[lab-measured] CdSe2O5 (C2/c, Z = 4, 298 K, diffraction): cell volume = 476.4 Å³, or 14.89 Å³ per atom
[lab-measured] NH4I (γ, PH4I type (B10), P4/nmm, 12 atoms per cell, low-temperature phase): cell volume = 166.9 Å³, or 13.91 Å³ per atom
[lab-measured] K2NaZn2H5C4O14 (P21/c, 56 atoms per cell, diffraction): cell volume = 599.6 Å³, or 10.71 Å³ per atom
[lab-measured] DyInAu (P-62m, 9 atoms per cell, diffraction): cell volume = 199.6 Å³, or 22.18 Å³ per atom
[lab-measured] Cu (fcc, Fm-3m, 4 atoms per cell, 293 K, printed as angstrom, probably old kX scale): cell volume = 46.95 Å³, or 11.74 Å³ per atom
[lab-measured] Zn10NiB8Rh18 (P4/mbm, Z = 2, diffraction): cell volume = 893.5 Å³, or 12.07 Å³ per atom
[lab-measured] Li2SeO4 (R-3, hexagonal axes, 126 atoms per cell, diffraction): cell volume = 1564 Å³, or 12.41 Å³ per atom
[lab-measured] Cs2Sb4O11 (C2/m, Z = 4, diffraction): cell volume = 1088 Å³, or 15.99 Å³ per atom
[lab-measured] CrGe (FeSi type (B20), P213, 8 atoms per cell): cell volume = 110.6 Å³, or 13.82 Å³ per atom
[lab-measured] LaCd3P3 (hexagonal ScAl3C3-type, P63/mmc, Z = 2, powder X-ray diffraction): cell volume = 337.4 Å³, or 24.10 Å³ per atom
[lab-measured] H8PtC6N2Cl2 (P2/c, Z = 2, 296 K, diffraction): cell volume = 442.9 Å³, or 11.66 Å³ per atom
[lab-measured] La2O3 (hexagonal La2O3 type, P-3m1, 5 atoms per cell, X-ray diffraction): cell volume = 81.86 Å³, or 16.37 Å³ per atom
[lab-measured] Cs2NaErBr6 (elpasolite (cubic K2NaAlF6 type), Fm-3m, 40 atoms per cell, powder X-ray diffraction): cell volume = 1435 Å³, or 35.87 Å³ per atom
[lab-measured] MnS (α, NaCl type, Fm-3m, 8 atoms per cell): cell volume = 142.7 Å³, or 17.84 Å³ per atom
[lab-measured] Ca2GaFeO5 (Pnma, Z = 4, diffraction): cell volume = 443.3 Å³, or 12.32 Å³ per atom
[lab-measured] NdTa7O19 (P-6c2, Z = 2, diffraction): cell volume = 668.7 Å³, or 12.38 Å³ per atom
[lab-measured] Mn4SiTeCl2O7 (P21/m, Z = 2, 293 K, diffraction): cell volume = 444.9 Å³, or 14.83 Å³ per atom
[lab-measured] Fe2Cu6SnS8 (P-4m2, Z = 1, diffraction): cell volume = 309.7 Å³, or 18.22 Å³ per atom
[lab-measured] La3BWO9 (hexagonal, P63, Z = 2, 300 K, powder XRD): cell volume = 377.8 Å³, or 13.49 Å³ per atom
[lab-measured] SmRhPb (ZrNiAl type, P-62m, Z = 3, powder X-ray diffraction): cell volume = 198.8 Å³, or 22.08 Å³ per atom
[lab-measured] C10H8Br2CdN2 (Cmmm, Z = 2, 293 K, diffraction): cell volume = 580.7 Å³, or 12.62 Å³ per atom
[lab-measured] Na3BP2 (P21/c, Z = 4, diffraction): cell volume = 554.9 Å³, or 23.12 Å³ per atom
[lab-measured] Mg2Ca (C14, P63/mmc, 12 atoms per cell): cell volume = 339.6 Å³, or 28.30 Å³ per atom
[lab-measured] Ca2Ni7P4 (Pmn21, Z = 2, diffraction): cell volume = 353.9 Å³, or 13.61 Å³ per atom
[lab-measured] BaTl2Hg2 (P42/mnm, Z = 4, 293 K, diffraction): cell volume = 580.3 Å³, or 29.02 Å³ per atom
[lab-measured] CoS2 (pyrite, Pa-3, 12 atoms per cell, powder X-ray diffraction): cell volume = 169 Å³, or 14.08 Å³ per atom
[lab-measured] Rb (bcc, Im-3m, 2 atoms per cell, 263 K): cell volume = 181.3 Å³, or 90.66 Å³ per atom
[lab-measured] HfSiO4 (zircon, I41/amd, Z = 4): cell volume = 257.5 Å³, or 10.73 Å³ per atom
[lab-measured] Fe3S4 (Fd-3m, Z = 8, diffraction): cell volume = 963.3 Å³, or 17.20 Å³ per atom
[lab-measured] VO2 (rutile, P42/mnm, Z = 2): cell volume = 59.15 Å³, or 9.86 Å³ per atom
[lab-measured] CdTe (cubic, F-43m, 8 atoms per cell): cell volume = 271.7 Å³, or 33.97 Å³ per atom
[lab-measured] Co8TeAs2O16 (Cmce, Z = 4, diffraction): cell volume = 1213 Å³, or 11.23 Å³ per atom